Calculated properties

Crystal	Symmetry	System	Functional	Remark	Result	measured
TlGaO2	Ima2	(010) surface, 4.0 Å film	DFT-r2SCAN	-	theoretical direct gap E_g,dir 2.587 eV	-
Ba2AuSb3	Fmmm, no. 69	-	r2SCAN+rVV10	-	density of states at the Fermi level 0.31 per eV per atom	-
In3GaSe3S	Cm, no. 8	[001] axis strained uniaxially by +1.5%	r2SCAN+D3(BJ)	-	lowest optical phonon frequency at Γ (imaginary shown as negative) 44.24 cm-1	-
Mg8Ga3Sn2	Cmmm, no. 65	-	DFT-r2SCAN	-	volume 23.0 A^3/atom	-
Ti3MoAl2	P-3m1, no. 164	-	PET-OMAD-S (machine-learned potential)	-	bulk modulus K 135 GPa	-
calcite-type scandium orthoborate	-	-	r2SCAN, quasi-harmonic to first order	-	thermal expansion coefficient along the c axis at 300 K calculated with r2SCAN 12.2 ppm/°C	linear thermal expansion coefficient = 9.72 10⁻⁶/K (calcite type, along c, 298 K)
cubic ytterbium(111)/hexagonal titanium(0001) interface	-	-	r2SCAN+rVV10	-	W_sep 2.39 J/m^2; shortest nearest-neighbour distance across the interface 2.91 Å; work function difference (Yb minus Ti) -1.93 eV	-
PbGd2F8	C2/m, no. 12	-	DFT-HSE06	-	theoretical direct band gap 7.38 eV; theoretical E_g (with SOC) 6.56 eV	-
Co5NiGa6	Cmmm, no. 65	-	DFT-r2SCAN	-	log-log slope of magnetic moment versus volume 1.83; incompressibility K 179 GPa	-
KSnCl2F	P2_1/m, no. 11	-	r2SCAN+rVV10	-	convex hull distance ΔE_hull 0.0 meV per atom; E_coh per atom 3.62 eV atom⁻¹; density 3.41 g/cm³; formation enthalpy with spin-orbit coupling -2.037 eV atom⁻¹	-
Y3BiO3	C2/m	O vacancy, site 4i at 0.34 0 0.99	r2SCAN with HSE06 band edges	further charges may be stable	zero-phonon line for electron capture in charge state 0 0.42 eV; structural relaxation energy after a defect of charge 0 captures an electron 0.38 eV; average phonon energy for electron capture in charge state 0 28 meV; lower bound on the HR factor for electron capture at charge 0 13.6; classical energy barrier to non-radiative electron capture by the defect in charge state 0 0.00 eV	-
Ni5RhPt6	Immm, no. 71	-	DFT-r2SCAN	-	worst-axis ρ_0λ 9.55 ×10⁻¹⁶ Ω m²; spin polarization of the current 14 %	-
zirconium(IV) telluride	P6_3mc, no. 186	-	r2SCAN+rVV10	-	−Re(ε)/Im(ε) at a wavelength of 633 nm 0.07; solar-weighted absorptance of an optically thick sample 58 %; visible transmittance T_vis at a film thickness of 10 nm 60 %; width of the hyperbolic region 0.03 eV; interband ε_2 averaged over 800–2500 nm 15	-
Li2WO4-IV	C2/c	at 300 K	DFT-r2SCAN	-	median heat-carrier MFP 19 nm; median group velocity of heat-carrying phonons 2.6 km s⁻¹; median relaxation time of heat-carrying phonons 7.1 ps	-
La2YTe4	I-42d, no. 122	-	r2SCAN+rVV10	-	real dielectric function ε_1(633 nm) 11; ε″(633 nm) 2.4	-
hexagonal close-packed metallic rhodium	-	-	r2SCAN+rVV10	doubtful	Fermi-surface average of v_F 3.949 10⁵ m/s	-
C40H60N2O6	P-1, no. 2	P = 2 GPa	rVV10	-	volume 7.2 A^3/atom	C40H60N2O6 (P-1) at ambient pressure: volume = 8.25 Å³/atom (120 K, diffraction)
Zr2Ir2BiSb	P-4m2	-	LDA (VWN)	-	hole effective mass m_h* harmonically averaged over directions 0.273 m_0	-
AgCu2NbSe4	P-42m, no. 111	holes	r2SCAN + SOC	-	thermopower at 300 K for a doping level of 1e+18 cm⁻³ 525 μV K⁻¹; thermopower at 300 K for a doping level of 1e+19 cm⁻³ 330 μV K⁻¹; thermopower at 300 K for a doping level of 1e+20 cm⁻³ 158 μV K⁻¹; thermopower at 300 K for a doping level of 1e+21 cm⁻³ 56 μV K⁻¹	-
Na3Cd2Cl7	Cmc2_1, no. 36	-	DFT-r2SCAN	-	average electron effective mass 0.51 m_0	-
H2Te	P21/m	-	r2SCAN+rVV10	-	absorption cross section per particle volume (C_abs/V) for a small sphere immersed in water, 400 to 700 nm 15 μm²/μm³; absorption cross section per particle volume (C_abs/V) for a small sphere immersed in water, 700 to 1350 nm 1.5 μm²/μm³	-
TlC3H2Se	P-1, no. 2	electrons	HSE06 + SOC	-	thermopower at 600 K for a doping level of 1e+18 cm⁻³ -589 μV K⁻¹; thermopower at 600 K for a doping level of 1e+19 cm⁻³ -394 μV K⁻¹; thermopower at 600 K for a doping level of 1e+20 cm⁻³ -222 μV K⁻¹; thermopower at 600 K for a doping level of 1e+21 cm⁻³ -97 μV K⁻¹	-
potassium beryllium phosphate	Pna2_1, no. 33	K vacancy defect (VK), at the chemical potential limit most favorable to the defect	r2SCAN with HSE06 band edges	further charges may be stable	charge-state 0 formation energy (E_F at the VB maximum) 1.22 eV; charge-state -1 formation energy (E_F at the VB maximum) 2.92 eV	-
Nb5Ge3	I4/mcm, no. 140	Nb 3d core level, reference: niobium, in space group 229	DFT-r2SCAN	-	binding energy below the Fermi energy 203.38 eV; core-electron binding energy shift (ΔCEBE) 1.08 eV; initial-state component of the XPS chemical shift 1.11 eV; final-state contribution to the core-level shift -0.03 eV	-
barium orthoarsenate	R-3m, no. 166	Ba vacancy defect (VBa), crystallographic site 6c, frac. coords. [0, 0, 0.21]	r2SCAN with HSE06 band edges	-	unpaired-electron count n_unp at a net charge of +1 1; unpaired-electron count n_unp at a net charge of 0 0.00; unpaired-electron count n_unp at a net charge of -1 1; unpaired-electron count n_unp at a net charge of -2 0.00	-
Sr2Ru2GeSi	P4mm, no. 99	-	DFT-r2SCAN	-	partial DOS of Sr 4d states at E_F per eV and Sr atom 0.17; partial DOS of Ru 4d states at E_F per eV and Ru atom 0.29; partial DOS of Ge 4s states at E_F per eV and Ge atom 0.009; partial DOS of Ge 4p states at E_F per eV and Ge atom 0.23; partial DOS of Si 3p states at E_F per eV and Si atom 0.21	-
Ra2YbAg5S6	C2/m, no. 12	-	DFT-r2SCAN	-	magnetization M 0.06 μB/atom	-
Li4Mn3Fe3Sb2O16	P1, no. 1	-	r2SCAN+U	-	magnetization M 0.11 μB/atom	-
Fe3NiSi4	R3, no. 146	-	DFT-r2SCAN	-	bulk modulus K 226 GPa	-
orthorhombic perovskite praseodymium indate	-	N substitutional on O (NO), 8d (0.2, 0.56, 0.69), at the defect's most favourable chemical potentials	r2SCAN with HSE06 band edges	further charges may be stable	E_form (E_F at midgap) 2.78 eV	-
Co3Al2B2	Cmmm, no. 65	(110) surface, terminated by half a layer of Co over Co and B	DFT-r2SCAN	-	scalar surface stress ½ Tr f (positive if tensile) 0.9 N/m	-
ZrGeSi	Cmcm	-	r2SCAN, at 300 K with vibrations	-	V(300 K) from r2SCAN with phonon contributions 17.69 A^3/atom	-